Computed values

[r2SCAN] HfNb2Pd9 (space group #139): V_zz(Hf) = -9.76 ×10²¹ V/m², asymmetry parameter of the electric field gradient at Hf = 0.00, magnitude of the Hf quadrupole coupling constant = 796 MHz, highest nuclear quadrupole resonance frequency of hafnium = 170 MHz, V_zz(Nb) = -3.56 ×10²¹ V/m², asymmetry parameter of the electric field gradient at Nb = 0.00
[r2SCAN+SOC] Ca2FeRuB2 (space group #115): local orbital moment on Fe for spin quantisation along the a axis = 0.049 μ_B, local orbital moment on Ru for spin quantisation along the a axis = 0.015 μ_B
[r2SCAN] CsSb2F7 (space group #15): magnitude of the Sb quadrupole coupling constant = 462 MHz, highest nuclear quadrupole resonance frequency of antimony = 138 MHz
[r2SCAN] Sc4Pt5Ag (space group P4/mmm): σ_abs/V for a small spherical nanoparticle in water at λ = 400–700 nm = 21 μm²/μm³, σ_abs/V for a small spherical nanoparticle in water at λ = 700–1350 nm = 7.3 μm²/μm³
[vdW-DF3-opt1] Co5RuAl6 (space group #65), at the lattice parameters of Rh5RuAl6: density of states within about 0.4 eV of the Fermi energy = 0.477 states/eV per atom
[r2SCAN+rVV10 shifted to the HSE06 gap] C20H32MnN6O12 (space group #2): refractive index n at 22° from [100] (λ = 589 nm) = 1.47, n (λ = 589 nm, E at 50° to b) = 1.66, RI at 589 nm (45° from the c axis) = 1.77
[r2SCAN+SOC] RbCuPdSe5 (space group P21/m), electrons (remark: The undoped crystal's own electrons and holes change the coefficient by 10 μV/K or more up to 10¹⁸ per cm³ at 900 K, and the second set's often at heavier doping and lower temperature too. Those values hang on the gap, and on giving electrons and holes the same relaxation time. r2SCAN usually makes a gap too narrow. HSE06 gives these bands a gap of 1.75 eV): thermopower S with 1e+18 carriers/cm³ at 900 K = -520 uV/K, thermopower S with 1e+19 carriers/cm³ at 900 K = -510 uV/K, thermopower S with 1e+20 carriers/cm³ at 900 K = -317 uV/K, thermopower S with 1e+21 carriers/cm³ at 900 K = -140 uV/K
[r2SCAN+rVV10] Pm-3m LaB6(111) on P-6m2 WC(11-20): interfacial work of separation = 3.31 J/m², closest atomic contact across the interface = 1.66 angstrom, work function of the film minus that of the substrate = -0.841 eV
[r2SCAN+rVV10] C16H14BN6Tl (space group #4): VB1–VB2 splitting = 0.00 eV
[HSE06, on the structure from r2SCAN, of the electrons alone, at long wavelengths] ScO2 (space group C2/m): birefringence Δn calculated with HSE06 = 0.176, n_HSE06 = 2.022
[HSE06+D3] NaHgCdGaPo4 (space group #82): formation energy from the elements = -0.27 eV atom⁻¹
[r2SCAN+U] BaTm2NiO5 (space group #71): magnitude of the Ni quadrupole coupling constant = 53.6 MHz, highest nuclear quadrupole resonance frequency of nickel = 26.8 MHz
[r2SCAN+rVV10] C13H8BrNO3S (space group #2): electron effective mass m* = 3.40 m₀
[r2SCAN] Pt2CuZn (space group #139): V/N = 13.8 Å³/atom
[r2SCAN] Ag2AlTe3 (space group #9): calculated density = 5.61 g/cm^3, formation energy with respect to competing phases = 50 meV per atom, cohesive energy E_c = 2.96 eV atom⁻¹, electronic DOS g(E_F) = 0.55 per eV per atom
[r2SCAN+U] Na4VO4 (space group #2): average Bader volume of Na = 8.9 Å3, average Bader volume of V = 8.8 Å3, average Bader volume of O = 19.5 Å3
[r2SCAN+rVV10 shifted to the HSE06 gap] ordered Cs0.5Rb0.5HCl2 (space group #97): direct absorption onset at α = 1 μm⁻¹ = 6.84 eV, computed E_onset − E_g = 0.04 eV, direct absorption onset at α = 10 μm⁻¹ = 7.67 eV, direct absorption coefficient at 589 nm = 0.00 per μm, ideal PCE at 0.5 μm absorber thickness (direct transitions only) = 0.0 %
[HSE06+SOC] Ba2MgAsP (space group #36): S_a (undoped, 900 K) = -490 uV/K, undoped thermopower at 900 K with ∇T along b = -141 uV/K, thermopower S (undoped, c direction, 900 K) = -423 uV/K
[SevenNet-l3i5 (machine-learned potential)] La2LuSn2 (space group Immm): shear modulus (VRH average) = 21.47 GPa, Young's modulus (Voigt–Reuss–Hill average) = 56.45 GPa, Voigt-Reuss-Hill Poisson ratio ν_VRH = 0.315, longitudinal sound velocity v_l (polycrystalline) = 3.336 km s⁻¹, aggregate shear-wave velocity V_S = 1.735 km s⁻¹, Debye temperature derived from elastic moduli = 181.8 K
[MACE-MPA-0 (machine-learned potential)] thortveitite-type Cd2V2O7: V/N = 15.0 Å³/atom; vs measured: Cd2V2O7 (P-1): volume 12.79 Å³/atom (296 K, diffraction)
[r2SCAN+rVV10] SrBi2O(BO3)2 (space group #176): magnitude of the Bi quadrupole coupling constant = 383 MHz, highest nuclear quadrupole resonance frequency of bismuth = 61.0 MHz
[TM] RhPd5 (space group P4/mmm), -1% biaxial strain in the (100) plane: density of states within about 0.2 eV of the Fermi energy = 1.968 states/eV per atom, strain-induced change in total energy = 2.976 meV per atom, average in-plane normal stress (+ tensile, − compressive) = -3.150 GPa
[r2SCAN] MnNiZn2 (space group I4/mmm): Im ε_inter at ħω = 0.5 eV = 17, Im ε_inter at ħω = 0.75 eV = 16, Im ε_inter at ħω = 1 eV = 15, Im ε_inter at ħω = 1.25 eV = 19, Im ε_inter at ħω = 1.5 eV = 19, Im ε_inter at ħω = 2 eV = 17
[r2SCAN] Zr3Ni2Pd2Sb4 (space group Pm): zirconium 4d occupation number per atom = 3.1, Zr 4d-band center vs. E_F (occupied states) = -2.60 eV, nickel 3d occupation number per atom = 8.9, Ni 3d-band center vs. E_F (occupied states) = -2.22 eV, palladium 4d occupation number per atom = 9.3, Pd 4d-band center vs. E_F (occupied states) = -3.57 eV
[r2SCAN] LaIrIn5 (space group #123), neutral Ir vacancy defect (Vac_Ir), Ir-rich limit: formation energy before relaxation = 1.91 eV, change in total magnetization = 0.0 μ_B
[r2SCAN+U shifted to the HSE06 gap] Sr2TiMoO6 (space group C2/m): refractive index extrapolated to infinite wavelength = 2.46, electronic dielectric constant = 6.03, n(589 nm) = 2.71, zero-frequency electronic birefringence Δn(0) = 0.048, double refraction for 589 nm light = 0.248, direct absorption onset at α = 1 μm⁻¹ = 1.02 eV
[HSE06] zinc-blende InP (space group #216), complex of Mg incorporated on the In sublattice and Zn incorporated on the In sublattice (Mg_In–Zn_In): ε(0/2−) − E_v = 0.17 eV, E_c − ε(0/2−) = 1.18 eV
[LDA] Ti2TaGeSi5 (space group #5): V/N = 14.1 Å³/atom
[r2SCAN] Sc3Ru2PdSn3 (space group P-62m): shear modulus of elasticity = 51.6 GPa, Young's modulus = 136 GPa, Poisson ratio (ν) = 0.32, calculated density = 7.84 g/cm^3, bulk modulus (K) = 124 GPa, universal anisotropy factor A_U = 0.28
[r2SCAN] LiSr5GdMg5O12 (space group #4): bulk modulus B_0 = 106 GPa
[r2SCAN] Mn2Pd5Au5 (space group #12), (311) face: work function Φ = 4.89 eV
[r2SCAN+U and HSE06] CaInMoF6 (space group #163): ε(0) = 10.1